| Compound | Symmetry | Case | measured | Method | Volume [Å^3/atom] |
|---|---|---|---|---|---|
| dicopper tin trisulfide | Imm2, #44 | +2% biaxial strain in the (001) plane | unstrained Cu2SnS3 (Cc): volume = 20.06 Å³/atom (293 K, diffraction) | HSE | 20.6 |
| ordered ZnSe₀.₅Te₀.₅ | P3m1, #156 | at 2 GPa | - | PET-MAD-S 1.6+D3(BJ) (machine-learned potential) | 24.3 |
| Cr₅Ta | P6/mmm, #191 | - | - | r²SCAN | 13.1 |
| Pd₆Au₃Ga | P2₁/m, #11 | - | - | r²SCAN | 15.6 |